Simulation summary

At the HSE06 level, Na$_2$MnBr$_6$ [P2$_1$/c] shows a calculated bandgap of 1.07 eV.
According to r2SCAN, Ba$_3$As$_2$O$_6$ [P$\bar{1}$] has a single-crystal elastic constant C11 of 90.1 GPa, a single-crystal elastic constant C12 of 33.6 GPa, a single-crystal elastic constant C13 of 41.9 GPa, a single-crystal elastic constant C22 of 84.0 GPa, a single-crystal elastic constant C23 of 41.0 GPa and a single-crystal elastic constant C33 of 68.0 GPa.
According to PBEsol, mercury(II) sulfide (HgS) [R3m] has a mean atomic volume of 25.5 Å³/atom. Measurements on HgS (F-43m) find a volume of 25.05 Å³/atom (diffraction).
According to r2SCAN, CaTiTeO$_6$ [P312] has a V$_{zz}$(Ca) of -0.74 ×10²¹ V/m², a Ca quadrupolar asymmetry parameter η$_Q$ of 0.00, a magnitude of e²qQ/h at the Ca site of 0.729 MHz, a frequency of the uppermost Ca NQR line of 0.156 MHz, a V$_{zz}$(Ti) of 2.19 ×10²¹ V/m² and a Ti quadrupolar asymmetry parameter η$_Q$ of 0.00.
At the r2SCAN level, AcNiSbH [P3m1] shows a V$_{zz}$(Sb) of -1.41 ×10²¹ V/m², a Sb quadrupolar asymmetry parameter η$_Q$ of 0.00, a magnitude of e²qQ/h at the Sb site of 18.6 MHz, a frequency of the uppermost Sb NQR line of 5.57 MHz, a V$_{zz}$(H) of 0.55 ×10²¹ V/m² and a H quadrupolar asymmetry parameter η$_Q$ of 0.00.
At the HSE06 + spin-orbit coupling level, In0.6875Al0.3125As/GaAs0.375Sb0.625 on GaAs0.3125Sb0.6875(001) shows an electron barrier from In$_{0.6875}$Al$_{0.3125}$As into GaAs$_{0.375}$Sb$_{0.625}$ of 0.193 eV, a hole barrier from In$_{0.6875}$Al$_{0.3125}$As into GaAs$_{0.375}$Sb$_{0.625}$ of -0.596 eV, a calculated energy gap of In$_{0.6875}$Al$_{0.3125}$As of 0.963 eV and a calculated energy gap of GaAs$_{0.375}$Sb$_{0.625}$ of 0.560 eV.
At the PET-OMAD-S (machine-learned potential) level, Ba$_2$PtCu [P2$_1$/m] shows a Debye temperature from elastic constants of 155.0 K.
According to r2SCAN+rVV10, the (001) surface of CuInTe2 [I-42d] (ending in half a plane of Te over CuIn) has an isotropic surface stress f (tensile positive) of 0.7 N/m.
At the HISS level, a neutral Cr vacancy in Mo4Cr3 [P6/mmm] (28-atom cell) shows an electronic density of states near the Fermi level (within about 0.4 eV) of 0.534 states/eV per atom.
At the r2SCAN+U level, LaZn3Ti4O12 [Im-3] shows a reflectance (λ = 450 nm) of 20 %, a reflectance (λ = 550 nm) of 17 %, a reflectance (λ = 633 nm) of 15 % and a reflectance (λ = 650 nm) of 15 %.
According to r2SCAN with HSE06 band edges, the Ir$_2$P–Ge (111) interface (remark: this method failed its lab check) has a Schottky barrier Φ$_n$ of 0.54 eV and a Schottky barrier Φ$_p$ of 0.11 eV.
According to HSE06 + spin-orbit coupling, p-type conduction in ordered WSe$_{0.5}$S$_{1.5}$ [P$\bar{6}$m2] has a thermoelectric power at 900 K and a carrier density of 1e+18 cm⁻³ of 519 uV/K, a thermoelectric power at 900 K and a carrier density of 1e+19 cm⁻³ of 341 uV/K, a thermoelectric power at 900 K and a carrier density of 1e+20 cm⁻³ of 166 uV/K and a thermoelectric power at 900 K and a carrier density of 1e+21 cm⁻³ of 83 uV/K.